Calculated properties

compound; space group; system; functional; remark; result; measured
Ba2Ca2P2O; #139; electrons in the conduction band; HSE06+SOC; -; "Seebeck coefficient at 900 K and a carrier concentration of 1e+18 cm⁻³ -511 uV/K; Seebeck coefficient at 900 K and a carrier concentration of 1e+19 cm⁻³ -318 uV/K; Seebeck coefficient at 900 K and a carrier concentration of 1e+20 cm⁻³ -144 uV/K"; -
Sr3In4O9; #155; -; SevenNet-l3i5 (machine-learned potential); -; "C44 22.18 GPa; highest zone-center phonon frequency of the computed cell 608.5 cm-1; Poisson's ratio (Voigt–Reuss–Hill average) 0.344; longitudinal acoustic velocity (polycrystalline average) 5.269 km/s; speed of sound (shear waves, polycrystal) 2.567 km/s; Debye temperature from elastic wave velocities 346.4 K"; -
TiCoIrAl; #93; in the unit cell of TiCoNiAl; HSE06 hybrid DFT; -; "density of states within about 0.4 eV of the Fermi energy 0.197 states/eV per atom; spin polarization around the Fermi energy 89.13 %; highest spin moment of any atom 1.498 μ_B"; -
melt-quenched amorphous germanium-silicon-tellurium (10 at.% Ge, 37 at.% Si and 53 at.% Te); -; -; r2SCAN+rVV10; "a learned potential made the glass; this method failed its lab check; its conductivities tend to be low"; "vibrational thermal conductivity at 100 K in the Allen–Feldman model 0.116 W/(m K); vibrational thermal conductivity at 150 K in the Allen–Feldman model 0.123 W/(m K); vibrational thermal conductivity at 200 K in the Allen–Feldman model 0.127 W/(m K); vibrational thermal conductivity at 250 K in the Allen–Feldman model 0.129 W/(m K); vibrational thermal conductivity at 400 K in the Allen–Feldman model 0.132 W/(m K); vibrational thermal conductivity at 500 K in the Allen–Feldman model 0.132 W/(m K)"; -
BiScS3; P21/m; at 600 K; r2SCAN+rVV10; -; "median phonon mean free path for heat conduction 12 nm; median heat-carrier speed 2.1 km/s; κ-weighted median phonon relaxation time 6.9 ps"; -
Mn5Hg; #12; -; r2SCAN meta-GGA; -; "largest atom-resolved magnetic moment 4.02 μ_B; magnetic polarization J 0.00 T; absolute spin polarisation at the Fermi level 0.00 %; energy change from FM to the most stable non-FM ordering -152 meV per magnetic atom"; -
Sc2Hf3Pt3Cu2Sn5; #5; -; r2SCAN meta-GGA; -; formation enthalpy -0.86 eV/atom; -
NaPtPS2O2; #46; -; WC; -; theoretical Eg 1.66 eV; -
corundum (Al2O3); -; Ti atom occupying an Al lattice site paired with a C atom occupying an Al lattice site; HSE06 hybrid DFT; C_Al–Ti_Al(-1) has rearranged away from the named sites; "metastable charge-state transition level (−/2−) referenced to the VBM 6.22 eV; metastable charge-state transition level (−/2−) under the CBM 1.89 eV"; -
(11-20)-oriented Ru2Ir2CuAl3 surface; #166; 10.5-Å-thick slab; r2SCAN meta-GGA; -; density of states within about 0.2 eV of the Fermi energy 0.832 states/eV per atom; -
Mn4FeCo10Si5; #166; -; r2SCAN meta-GGA; -; site-projected magnetic moment of Fe 2.99 μ_B; -
Ba2CuZn; #38; -; r2SCAN meta-GGA; -; "real part of the dielectric function at 633 nm -8.7; optical dielectric constant (imaginary part, 633 nm) 8.1"; -
chalcopyrite CuGaSe2; -; biaxial ε∥ = +1%, (100) plane; r2SCAN meta-GGA; -; V/N 22.0 Å³ per atom; unstrained CuGaSe2 (I-42d): volume = 21.76 Å³/atom (293 K, diffraction)
Na2NiV2O4F6·2H2O; #14; -; r2SCAN+U; -; "conduction-band density-of-states effective mass 4.6 m0; effective density of states in the conduction band at 300 K 2.5e+20 per cm³; separation between the lowest conduction band and the next one of the same spin 0.00 eV; spin splitting between the conduction band edges 0.05 eV; hole effective mass 4.8 m0; effective hole mass for density of states calculations 5.7 m0"; -
scheelite LuNbO4; #88; Zr atom occupying a Lu lattice site; r2SCAN with HSE06 band edges; further charges may be stable; emission bandwidth at 300 K for hole capture by a center of charge 0 0.63 eV; -
SrPdPuSe3; #63; -; r2SCAN meta-GGA; -; "magnetic polarization J 0.31 T; spin polarization of the density of states at the Fermi level 75 %"; -